Within r2SCAN, D022 vanadium trialuminide (remark: without LO-TO splitting) is found to have a highest optical phonon frequency at Γ of 401 cm-1.

Al2Ga2Li [I4/mmm, tetragonal] was studied in r²SCAN, from the optical spectrum, where its ωp,intra equals 9.52 eV.

Cs3F6La [Fm-3m, cubic] was studied in PBE, where its ρ equals 3.88 g/cm^3, its decomposition energy (negative if stable) equals 20 meV atom⁻¹ and its cohesive energy of the solid equals 4.57 eV per atom.

Within r2SCAN, Th(SO4)2 [I-4m2] is found to have a ρ of 4.74 g/cm^3 and a cohesive energy of the solid of 5.36 eV per atom. Experiment gives Th(SO4)2 (phase not stated) a density of 4.22 g/cm³.

Within r²SCAN+rVV10, AlSbSe3 [Cmc21, orthorhombic] is found to have a conduction-band density of states effective mass of 1.38 m₀, a lightest principal electron mass of 0.62 m₀, a maximum directional electron effective mass of 4.17 m₀, a CB to CB+1 separation ΔE at the CBM k-point of 0.37 eV, a hole DOS mass of 2.52 m₀ and a smallest principal effective mass of holes of 0.41 m₀.

C3HfTi2 [I4/mmm, tetragonal] was studied in PBEsol, where its calculated energy gap equals 0.0 eV.

Within PET-OMAD-S (machine-learned potential), rock-salt BaO [Fm-3m] (at 1.5 GPa) (remark: without LO-TO splitting) is found to have a highest optical phonon frequency at Γ of 97 cm-1. Experimentally, BaO (Fm-3m) at ambient pressure has a highest zone-centre phonon of 146 cm⁻¹ (infrared TO mode).

Within PBEsol, delta-AuSn [P63/mmc, hexagonal] ((11-20) plane strained biaxially by +1.6%) is found to have an a of 4.365 Å, a c lattice constant of 5.623 Å, a ρ of 11.52 g/cm^3, an avg. NN distance rNN of 2.837 Å, a shortest Au nearest-neighbour distance of 2.811 Å and a maximum first-shell Au–neighbour separation r_max of 2.872 Å. Experimentally, unstrained AuSn (NiAs type (B8), P63/mmc) has a = 4.35, c = 5.55 Å. Experimentally, unstrained AuSn (NiAs type, P63/mmc) has a density of 11.6 g/cm³.

Within r2SCAN, Br4PtTl2 [P4/mmm, tetragonal] is found to have a principal component of the electric field gradient at the bromine nucleus of 36.64 10²¹ V/m², an EFG asymmetry parameter η at Br of 0.09, a NQR transition frequency ν(⁷⁹Br) of 136.9 MHz and a ⁷⁹Br NQCC of 273.5 MHz.

Within r²SCAN, from the optical spectrum, B2NaP2 [Pmm2, orthorhombic] is found to have an ωp,intra of 4.66 eV.

AlB2-type yttrium diboride [P6/mmm, hexagonal] ((10-10) plane strained biaxially by -1.5%) was studied in PET-MAD-S 1.6 (machine-learned potential), where its E(ε) − E(0) equals 5.959 meV atom⁻¹ and its average of the two in-plane principal stresses (tension taken as positive) equals -5.357 GPa.

Ag4Hf3O8 [R-3m, rhombohedral] was studied in PBE, where its magnetic moment equals 0.0 μ_B/atom.

Within r²SCAN, for the best-conducting or the mean polarisation, S6Ta2Ti [P-31m, trigonal] is found to have a lowest plasmon energy (best-conducting or mean polarization) of 21.28 eV.

CsHf2LaS6 [C2/m, monoclinic] was studied in r2SCAN, where its shear modulus μ equals 14 GPa and its Young's modulus E equals 35 GPa.

Mn2GeO4 [I-42d] was studied in PBEsol, where its average volume per atom equals 13 Å3/atom.

N4NbTi3 [Pm-3m, cubic] was studied in GFN1-xTB (tight binding), where its average volume per atom equals 9 Å3/atom.

Within PBE, AlB2-type scandium diboride ([11-20]–[0001] shear strain: +3%) is found to have an electronic density of states near the Fermi level (within about 0.2 eV) of 0.304 states/eV per atom and an average electron speed at the Fermi level of 6.019 10⁵ m/s.

Within r2SCAN, Al3C3La [Pm-3n, cubic] is found to have a magnetic moment of 0.0 μ_B/atom.

Within rVV10, a 2D sheet of BiO6PbTi2 [R3, rhombohedral] (1-layer-thick film) is found to have a cleaving energy of 0.6 J m-2.

zinc blende aluminum monophosphide [F-43m, cubic] ((110) plane strained biaxially by -1.6%) was studied in GFN1-xTB (tight binding), where its lowest zone-centre optic mode frequency (negative when imaginary) equals 375.5 cm-1.

Within r²SCAN+rVV10, copper aluminium ditelluride [P-4m2, tetragonal] is found to have a ρ of 5.32 g/cm^3, a decomposition energy (negative if stable) of 8 meV atom⁻¹ and a cohesive energy of the solid of 3.61 eV per atom. As measured, CuAlTe2 (chalcopyrite, I-42d) has a density of 5.5 g/cm³.

Within r²SCANh, BrMg8RbSe8 [Amm2, orthorhombic] is found to have a calculated direct gap Eg^dir of 3.89 eV, a ρ of 3.32 g/cm^3 and a decomposition energy (negative if stable) of 31 meV atom⁻¹.

Within LDA, Al2AsGaP2 [P3m1, trigonal] is found to have an average volume per atom of 21 Å3/atom.

Ba3MgS4 [Pm-3m, cubic] was studied in PET-OMAD-S (machine-learned potential) (remark: doubtful: the cell and its end members may not have kept one structure), where its enthalpy of mixing ΔH_mix from the Fm-3m end members MgS and BaS equals 206.7 meV atom⁻¹.

L21 AlCu2Zr was studied in PBEsol, where its elastic constant C44 equals 68.35 GPa, its Poisson's ratio (Voigt–Reuss–Hill average) equals 0.337, its polycrystalline longitudinal elastic wave velocity vl equals 5.505 km s⁻¹, its vt (polycrystal) equals 2.733 km s⁻¹ and its elastic Debye temperature θD equals 372.5 K.

Within DD-r²SCANH with spin-orbit coupling, TiMoO2(PO4)2 [C2/c] is found to have a lowest direct band-to-band transition energy minus band gap in DD-r2SCANH of 0.08 eV.

Within EAM (force field), MoTaW2 [P4mm, tetragonal] is found to have a bulk modulus of 261 GPa.

K2(BF4)F [C2/c] (no spin) was studied in r²SCAN+rVV10, where its ρ equals 2.26 g/cm^3 and its cohesive energy of the solid equals 4.72 eV per atom.

Cd2Cs5Tl11 [Amm2, orthorhombic] was studied in r2SCAN, where its magnetic moment equals 0.0 μ_B/atom.

Within r²SCAN+rVV10, BiSe4Tl2Y [C2/c, monoclinic] is found to have a ρ of 7.30 g/cm^3, a decomposition energy (negative if stable) of 2 meV atom⁻¹ and a cohesive energy of the solid of 3.85 eV per atom.

Within r2SCAN, BCaLaO4 [P-6m2, hexagonal] is found to have a formation energy per atom of -3.1 eV per atom.

Within r²SCAN+rVV10, AsS2TeY2 [P-4m2, tetragonal] is found to have a formation energy per atom of -1.8 eV per atom.